Compound, Symmetry, Case, Method, Result, experiment
SrSi, "Cmcm, no. 63", in the unit cell of CaSi, PBE, calculated bandgap energy 0.0 eV, -
Li5OBr3, "Imm2, no. 44", -, PBE, heat of formation -1.6 eV atom⁻¹, -
Ba3Zr2S7, I4/mmm, -, r2SCAN+rVV10, electron density-of-states effective mass 0.74 m_e; m*_e along the lightest axis 0.20 m_e; CB to CB+1 separation ΔE at the CBM k-point 0.07 eV; hole density-of-states effective mass 1.88 m_e; effective hole mass m_h* along the direction of smallest mass 0.74 m_e; largest principal effective mass of holes 1.56 m_e, -
ordered Sc0.8In0.2N, "I4/mmm, no. 139", -, PBE, a-axis lattice constant 3.218 Å; lattice parameter c 22.90 Å; theoretical density 5.106 g/cm³; mean nearest-neighbour (NN) spacing 2.243 Å, -
Sr3Ru(CN)4, Cm, -, r2SCAN+rVV10, frequency of the lowest-lying optical mode 61 cm-1; highest phonon frequency at Γ with the non-analytical term correction 1938 cm-1; total bandwidth of hyperbolic dispersion 447 cm-1; lowest polar phonon frequency 61 cm-1, -
Sr3CoO5, "P-3, no. 147", -, r2SCAN+U, theoretical density 4.76 g/cm³; decomposition energy (negative if stable) 10 meV/atom, -
RbLiP2O6, "C2, no. 5", -, r2SCAN, magnetization M 0.0 μB per atom, -
LaMg2I7, "Cmcm, no. 63", -, HSE06+D3, heat of formation -1.4 eV atom⁻¹, -
RuO2, P42/mnm, +2.25% uniaxial strain along [110], PBE, V/N 11 A^3/atom, unstrained RuO2 (P42/mnm): volume = 10.45 Å³/atom (diffraction)
Y6Co6Ni16Sn, "Fm-3m, no. 225", "double counting: fixed, kelvin: 600", "PBEsol+DMFT at 600 K with a fixed double counting, paramagnetic", DMFT gap in the paramagnetic phase 0.0 eV; mass renormalisation factor within DMFT 1.9; DMFT-calculated electronic heat capacity coefficient per f.u. 117.1 mJ/(mol K²); maximum single-axis long-lived local moment of the paramagnetic phase from DMFT 0.9 Bohr magnetons; maximum instantaneous local moment along a single axis (DMFT) 1.60 Bohr magnetons, -
SrMn2O4, "P21/m, no. 11", -, r2SCAN+U, site magnetic moment (max.) 3.31 Bohr magnetons; magnetization 0.00 T; energy advantage of parallel spin alignment over the best alternative arrangement -54 meV per magnetic atom, -
La4Cr3O6I6, "Pm, no. 6", -, r2SCAN+U, theoretical density 5.45 g/cm³, -
Lu6Ni2In, "Immm, no. 71", -, r2SCAN, theoretical density 10.16 g/cm³; decomposition energy (negative if stable) -9 meV/atom; atomization energy per atom 4.57 eV atom⁻¹; DOS(E_F) 0.80 per eV per atom, -
wurtzite ZnO, "P63mc, no. 186", 7.5 GPa, r2SCAN, directionally averaged hole effective mass (harmonic mean) 0.577 m_e, ZnO (P63mc) at ambient pressure: hole mass = 0.59 m_e (overall value)
IrPS, P213, -, r2SCAN, V/N 15 A^3/atom, -
MnB4, "Pnnm, no. 58", -, r2SCAN, theoretical density 4.53 g/cm³; decomposition energy (negative if stable) -48 meV/atom; atomization energy per atom 5.83 eV atom⁻¹; DOS(E_F) 0.05 per eV per atom, MnB4 (C2/m): density = 4.45 g/cm³ (X-ray density)
LaCuSi, "P-6m2, no. 187", -, PBEsol, magnetization M 0.0 μB per atom, -
SnPt2S6, "C2/m, no. 12", "isolated sheet, 1 ML", rev-vdW-DF2, energy of cleavage 0.3 J/m^2, -
ZrNi2P2, "I4/mmm, no. 139", -, PBEsol, transport spin polarization (negative if minority spins dominate) 0.0 %, -
β-CoAl, -, -, PBEsol, average DOS within approximately ±0.2 eV of the Fermi level 0.425 states/eV per atom; mean Fermi speed 3.251 10⁵ m/s; Drude plasma energy ħω_p averaged over directions 4.015 eV; ρ × λ (directional average) 17.15 10⁻¹⁶ Ω m², -
Ga3P2Sb, "Imm2, no. 44", -, r2SCAN, calculated bandgap energy 1.0 eV, "Ga3P2Sb (alloy, F-43m): band gap = 1.65 eV (film)"
FeSi4P4, "P1, no. 1", (101) slab, "HSE06, with the vacuum from r2SCAN+rVV10", surface HSE06 ionization potential 5.91 eV; surface HSE06 electron affinity 4.06 eV, -
Cr2SnO8, "C2/m, no. 12", -, r2SCAN+U, V/N 14 A^3/atom, -
In2GaN3, "P-3m1, no. 164", +2% isotropic strain within the (0001) plane, PBEsol, out-of-plane strain ε_⊥ for the (0001) orientation -0.979 %, -